DFT results

Al₂Ge₃N₄ (R3̄m, no. 166) / r²SCAN / net magnetization: 0.00 Bohr magnetons per atom
Sr₃ScTiO₆ (R3̄c, no. 167) / r2SCANh / net magnetization: 0.00 Bohr magnetons per atom
Fe2Co (P-6m2), (11-20) surface, 6.1 Å film / HSEsol / net magnetization: 2.57 Bohr magnetons per atom
Cu24As7PoS31Br (Cm) / r2SCANh / net magnetization: 0.00 Bohr magnetons per atom
Nd₃AgSiSe₇ (P6₃, no. 173) / r²SCAN (remark: 4f moments left out) / net magnetization: 0.00 Bohr magnetons per atom
CoFCl (P2₁/m, no. 11), free-standing 2D crystal, number of layers: 1 / r2SCAN+rVV10 / net magnetization: 1.00 Bohr magnetons per atom
LiCoSn₄ (I4/mcm, no. 140) / GGA-PBEsol / net magnetization: 0.00 Bohr magnetons per atom
Ir5Pt4 (I4/mmm) / r²SCAN / net magnetization: 0.00 Bohr magnetons per atom
ordered TiNb₄Te₁.₅Se₆.₅ (P3m1, no. 156) / r²SCAN (remark: the magnetic order is undecided) / net magnetization: 0.00 Bohr magnetons per atom
U₂PuO₆ (Immm, no. 71) / r2SCAN+U / net magnetization: 0.89 Bohr magnetons per atom
Ru₂Cu (P6̄m2, no. 187) / PBEsol+SOC / net magnetization: 0.08 Bohr magnetons per atom
RuSi₂ (P4/mmm, no. 123) / r²SCAN / net magnetization: 0.00 Bohr magnetons per atom
strontium nitride (Ia3̄, no. 206) / r²SCAN / net magnetization: 0.00 Bohr magnetons per atom
KUCl₄ (C2/c, no. 15) / r2SCAN+U / net magnetization: 0.50 Bohr magnetons per atom
Rb₄NaMn₃Br₁₂ (Im3̄m, no. 229) / r2SCAN+U+rVV10 / net magnetization: 0.70 Bohr magnetons per atom
Mg₁₄FeCrO₁₆ (Pmmm, no. 47) / r2SCAN+U / net magnetization: 0.00 Bohr magnetons per atom
BaCa2CuSi2O8 (P-3m1) / revTPSS / net magnetization: 0.07 Bohr magnetons per atom
Li₂NpMoO₆ (R3, no. 146) / r²SCAN / net magnetization: 0.00 Bohr magnetons per atom
FePtNi₄ (Cmmm, no. 65), +4.5% (100) biaxial strain / r²SCAN / net magnetization: 1.10 Bohr magnetons per atom
Tl₃Cd₂MnCl₉ (P3̄m1, no. 164) / r2SCAN+U+rVV10 / net magnetization: 0.00 Bohr magnetons per atom
Tl₂FePu₃O₁₂ (C2/m, no. 12) / r²SCAN / net magnetization: 0.56 Bohr magnetons per atom
Ga₂Nb₃O₈ (P6₃mc, no. 186) / r²SCAN (remark: the magnetic order is undecided) / net magnetization: 0.08 Bohr magnetons per atom
MoCu₃Co₂ (P6̄m2, no. 187) / mBEEF / net magnetization: 0.65 Bohr magnetons per atom
YBiO₄ (P4/nbm, no. 125) / HSE06+D3 / net magnetization: 0.00 Bohr magnetons per atom
Fe₉(OH)₂₇·5H₂O (P1, no. 1) / r2SCAN+U (remark: the magnetic order is undecided) / net magnetization: 0.06 Bohr magnetons per atom
Nb₃Fe₃Si₂ (R3̄m, no. 166) / r²SCAN / net magnetization: 0.00 Bohr magnetons per atom
Ti₅TaCo₆ (Cmmm, no. 65) / r²SCAN / net magnetization: 0.53 Bohr magnetons per atom
PtAsS (Pca2₁, no. 29) / r²SCAN / net magnetization: 0.00 Bohr magnetons per atom
Y₅Ni₂Ge (I4/mcm, no. 140) / r²SCAN / net magnetization: 0.00 Bohr magnetons per atom
Fe4Ir2GaGe (P-4m2) / r²SCAN / net magnetization: 1.40 Bohr magnetons per atom
Ba2La2NiW2O12 (R-3m) / r2SCAN+U / net magnetization: 0.11 Bohr magnetons per atom [experimental value: Ba2La2NiW2O12 (R-3): saturation moment per atom = 0.1053 μB (powder, 2 K, DC magnetisation)]
half-Heusler MnPtSn (F4̄3m, no. 216) / vdW-DF3-opt2 / net magnetization: 1.20 Bohr magnetons per atom [experimental value: saturation moment per atom = 1.14 μB (C1b)]